First-principles data

- Sc6MoO12 (No. 148): DFT-r2SCAN cell volume per atom 11.3 Å³/atom
- Sr2ZnSn2OS6 (No. 113): MS2 cell volume per atom 25.0 Å³/atom
- TaNbMn2Fe2 (No. 51), superlattice with 2/2 periodicity: DFT-r2SCAN cell volume per atom 12.7 Å³/atom
- Rb2AgSbS4 (No. 14): r2SCAN+rVV10 cell volume per atom 28.4 Å³/atom [lab value: volume = 28.87 Å³/atom (diffraction)]
- K3Cu2HgF9 (No. 164): DFT-r2SCAN cell volume per atom 14.5 Å³/atom
- Ta3O6N (No. 8): DFT-r2SCAN cell volume per atom 13.8 Å³/atom
- TiVW2N4 (No. 38): DFT-PBEsol cell volume per atom 9.4 Å³/atom
- HfZr3V4N4 (No. 107): r2SCAN+SOC cell volume per atom 12.7 Å³/atom
- Ti8FeZn3 (No. 123): DFT-r2SCAN cell volume per atom 15.6 Å³/atom
- Cu2FeGa (No. 123): DFT-r2SCAN cell volume per atom 12.2 Å³/atom
- SbH3C2O4F6 (Cc): r2SCAN+rVV10 cell volume per atom 10.8 Å³/atom
- La5AgAu4 (No. 123): DFT-r2SCAN cell volume per atom 27.1 Å³/atom